Calculated properties

crystal	space group	system	method	remark	calculated E_g [eV]	observed
NaCl-type InP	-	-0.5% isotropic strain within the (001) plane	DFT (LDA)	-	0.00	InP (phase not stated): band gap = 1.35 eV (p-type layer)
Sc2TiIr3	No. 10	-	DFT-r2SCAN	-	0.00	-
ZnIn2As2I2	No. 31	-	DFT-HSE06	-	0.90	-
Cu2SiS3	No. 43	(010) facet, 16.5-Å-thick slab	DFT (LDA)	doubtful: the result may owe much to the strain of another method's geometry	1.00	bulk Cu2SiS3 (Cc): band gap = 2.56 eV (powder)
YScS3	No. 62	-	DFT-HSE06	-	2.76	-
Ti4Nb2S9	P-3m1	-	r²SCAN+rVV10	-	0.00	-
AuGaSSe	P63mc	-	HSE06+D3(BJ)	-	0.00	-
TiTe3	No. 11	-	MGGAC	-	0.00	-